Simulation summary

KMgMnBr$_{6}$ (No. 163)
functional: r²SCAN+U+rVV10
magnetisation: 0.17 T
spin polarisation at Fermi level: 100 %

bütschliite K$_{2}$Ca(CO$_{3}$)$_{2}$, conduction electrons
functional: HSE06 + spin-orbit coupling
highest power factor over relaxation time (300 K): 4.4 ×10¹⁰ W/(m K² s)
highest power factor over relaxation time (600 K): 15 ×10¹⁰ W/(m K² s)
highest power factor over relaxation time (900 K): 27 ×10¹⁰ W/(m K² s)

W$_{3}$Se$_{4}$S$_{2}$ (No. 187), S-site vacancy (V$_{\mathrm{S}}$)
functional: r²SCAN+rVV10 with HSE06 band edges
remark: further charges may be stable; The perfect crystal gains by a distortion that a defect or a carrier set off in another calculation, so it is probably unstable at 0 K, and these numbers are for the undistorted form
transition level above valence band (0/-1): 0.90 eV
transition level below conduction band (0/-1): 0.18 eV

HfMoP(0001) surface (No. 189), outermost layer Mo$_{3}$P$_{2}$, subsurface Hf$_{3}$P
functional: r2SCAN
work function: 4.06 eV

Ga3VO6 (Cm)
functional: r²SCAN+U
largest atomic moment: 1.51 μB
magnetisation: 0.00 T
lead of parallel spins over the best other order: -19 meV per magnetic atom

Zr$_{2}$S$_{3}$ (No. 148), neutral Zr-site vacancy (V$_{\mathrm{Zr}}$) (site 1 of 3), 40-atom host supercell
functional: GFN1-xTB (tight binding)
remark: doubtful: it relaxed to a cell whose proportions differ from the given one's by over 8%
density of states within about 0.4 eV of the Fermi level: 2.528 states/eV per atom

Bi$_{3}$Te$_{4}$ (No. 166)
functional: r²SCAN+rVV10
density: 7.83 g/cm³
energy above competing phases: 68 meV/atom
cohesive energy: 2.71 eV/atom
states at Fermi level: 0.47 per eV per atom

cuprite (cuprous oxide), F-on-O substitution (F$_{\mathrm{O}}$)
functional: r²SCAN with HSE06 band edges
transition level above valence band (0/-1): 1.03 eV
transition level below conduction band (0/-1): 1.00 eV

KTmSnCl$_{6}$ (No. 149)
functional: r²SCAN+rVV10
remark: 4f levels left out
energy above hull: 35 meV/atom
density: 3.22 g/cm³
formation energy with spin-orbit coupling: -2.107 eV/atom

Y$_{2}$Ir$_{5}$InGa$_{2}$ (No. 127)
functional: r2SCAN
interband ε2 (3 eV): 11
interband ε2 (5 eV): 9.4

Sr$_{4}$SbNTe (No. 63)
functional: r²SCAN+rVV10
electron mass (along c): 0.25 m_e
electron mass (along a): 0.25 m_e
electron mass (along b): 0.87 m_e

AlGaPN (No. 119)
functional: PET-OMAD-S (machine-learned potential)
volume: 12.9 Å³ per atom

TiAlSc16Fe3Cu15O38N (#8)
functional: r²SCAN+U
remark: the magnetic order is undecided
largest atomic moment: 4.02 μB
magnetisation: 0.06 T
lead of parallel spins over the best other order: -172 meV per magnetic atom

film of cubic PbS(111) on rhombohedral MoS$_{2}$(0001)
functional: r²SCAN+rVV10 with HSE06 band edges
valence offset (film less substrate): 1.12 eV

Mg$_{2}$Zn$_{15}$Ga$_{2}$ (No. 166)
functional: r2SCAN
mean Bader basin volume (Mg): 7.2 Å³
mean Bader basin volume (Zn): 16.2 Å³
mean Bader basin volume (Ga): 18.4 Å³

CrAu4 (C2/m)
functional: MS0
density of states within about 0.4 eV of the Fermi level: 0.414 states/eV per atom
largest spin moment on one atom: 3.699 μB
measured: CrAu4 (Au4X structure, I4/m): ordered moment 3.2 μB (for Cr, literature magnetic measurement)

antiperovskite Sc$_{3}$InN (No. 221)
functional: r2SCAN
mean phonon frequency (Sc): 224 cm-1
mean phonon frequency (In): 122 cm-1
mean phonon frequency (N): 448 cm-1

Ta$_{4}$ZnAlC$_{2}$ (No. 187)
functional: r2SCAN
shear modulus: 113 GPa
Young's modulus: 285 GPa
Poisson ratio: 0.26
density: 12.2 g/cm³
hydrostatic bulk modulus: 199 GPa
universal anisotropy index: 0.05

Ta2W4Ti (R-3m)
functional: PET-OMat-S (machine-learned potential)
volume: 16.7 Å³ per atom

Tl$_{3}$ReClF$_{6}$ (No. 127)
functional: r2SCAN
nearest neighbours (Re–F): 1.96 Å
nearest neighbours (Tl–F): 2.98 Å
nearest neighbours (Tl–Cl): 3.09 Å

Fr$_{2}$AmB$_{2}$O$_{7}$ (No. 15)
functional: r2SCAN
electrons per atom (filled shells, O 2p): 4.7
band centre from the valence band top (filled shells, O 2p): -2.92 eV

In5Al3As4Sb4 (R3m)
functional: r²SCAN+D4
volume: 29.3 Å³ per atom

BaSrSiO$_{4}$ (No. 19)
functional: r2SCAN
electron Frohlich coupling: 2.80
electron polaron binding: 144 meV
electron polaron mass: 0.88 m_e
hole Frohlich coupling: 9.01
mean longitudinal polar phonon: 49 meV

cubic rubidium borohydride (No. 216)
functional: revPBE+D3
calculated band gap: 6.33 eV